Compound	Space group	Case	Method	Remark	Result	experiment
CsK2Ho(PO4)2	P-3m1	-	r²SCAN	-	quadrupole coupling size (K) 0.142 MHz; highest NQR line (K) 0.071 MHz; field gradient Vzz (P) -2.62 ×10²¹ V/m²; field gradient's asymmetry (P) 0.00	-
hcp ruthenium	P63/mmc	-	WC	-	density of states within about 0.2 eV of the Fermi level 0.811 states/eV per atom; mean Fermi velocity 6.477 10⁵ m/s	-
film of Fddd TiGe2(001) on P42/mnm MoO2(101)	-	-	r2SCAN+rVV10	-	work of separation 2.15 J/m²; shortest distance across 2.06 Å	-
cesium sulfate (Cs2SO4)	Pnma	-	r²SCAN	-	electrons per atom (filled shells, Cs 5p) 6.0; band centre from the valence band top (filled shells, Cs 5p) -6.19 eV; electrons per atom (filled shells, S 3p) 1.2; band centre from the valence band top (filled shells, S 3p) -5.52 eV; electrons per atom (filled shells, O 2p) 5.0; band centre from the valence band top (filled shells, O 2p) -2.29 eV	-
CoNi3	Pmm2	-	r²SCAN	-	site moments (Co) 2.04 μB	CoNi3 (Fm-3m): ordered moment = 1.9 μB (for Co, neutron diffraction)
Mn2FeGe3	Cmmm	(001) surface, ending in Mn2FeGe over 2 Ge	r²SCAN	-	work function 4.7 eV	-
Zr6ZnSn (110) surface	Pm-3	outermost layer half a layer of Zr, subsurface 2 Zr and 2 Zr	r²SCAN	-	work function 3.4 eV	-
Fe(110) on MoN(10−11) (δ-MoN structure)	-	-	r2SCAN+rVV10	-	work of separation 3.96 J/m²; work of adhesion (at most twice the metal's surface energy) 3.96 J/m²; contact angle 67 degrees; spacing 1.75 Å	-
Na3TeF	Pm-3m	2 GPa	r²SCAN	-	lowest optical phonon at the zone centre (negative if imaginary) 125.2 cm⁻¹; mean electronic relative permittivity 3.704; long-wavelength refractive index (mean over directions) 1.925; birefringence (extraordinary less ordinary index) 0.000	-
Zn3SeS2	Cc	nickel-on-zinc substitution (Ni_Zn), Wyck. 4a, frac. coords. 0.02 0.41 0.01, most defect-favoring growth limit	r2SCAN with HSE06 band edges	-	formation energy with Fermi level in mid gap 0.41 eV	-
LiBeAs	P-6m2	-	r2SCAN+D3(BJ)	-	volume 14 Å³/atom	LiBeAs (P4/nmm): volume = 14.57 Å³/atom (diffraction)
Na4CdGe2Se6	C2	-	r²SCAN	-	electron effective mass 0.78 m_e	-
molybdenum dichloride dioxide (MoO2Cl2)	Fmm2	-	r2SCAN+rVV10	-	bulk modulus 25 GPa	-
NpRu2Si2	I4/mmm	-	v2-sregTM	-	density of states within about 0.2 eV of the Fermi level 0.725 states/eV per atom; spin polarisation near the Fermi level 28.35 %; largest spin moment on one atom 3.507 μB	ordered moment = 1.5 μB (for Np)
Y5AlTe4	I4/m	-	r2SCAN+rVV10	-	volume 29 Å³/atom	-
LiAlSi2O6	C2/c	magnesium-on-aluminum substitution (Mg_Al), in the growth environment that most promotes this defect	r2SCAN with HSE06 band edges	further charges may be stable	formation energy with Fermi level at valence band top (charge +1) 2.15 eV; formation energy with Fermi level at valence band top (charge 0) 1.29 eV; formation energy with Fermi level at valence band top (charge -1) 3.19 eV	-
CuMnGaTe4	P4122	-	r2SCAN+rVV10	-	calculated band gap with spin-orbit coupling 0.00 eV	-
BiZrO4	P-1	p-type carriers	HSE06 + SOC	-	Seebeck coefficient at 300 K (doping 1e+18 per cm³) 712 μV/K; Seebeck coefficient at 300 K (doping 1e+19 per cm³) 514 μV/K; Seebeck coefficient at 300 K (doping 1e+20 per cm³) 320 μV/K; Seebeck coefficient at 300 K (doping 1e+21 per cm³) 132 μV/K	-
Li2PO2N	Cmc21	-	r²SCAN	-	static dielectric constant 6	-
Lu4Sb3Se	Pmm2	-	AM05	doubtful: it includes the strain energy of another functional's geometry	formation energy -1.1 eV/atom	-
CsAg2Hg2F7	I4/mmm	-	HSE06	-	calculated band gap 1.4 eV	-
Tm3B5O12	Pmna	interstitial Tm	HSE06	4f levels left out	transition level above valence band (0/-1) 6.58 eV; transition level below conduction band (0/-1) 0.59 eV	-
LaInSe3	Pnma	-	r2SCAN+rVV10	-	volume 25 Å³/atom	-
Pt3Au7	Amm2	-	EAM (force field)	-	lowest optical phonon at the zone centre (negative if imaginary) 44.24 cm⁻¹	-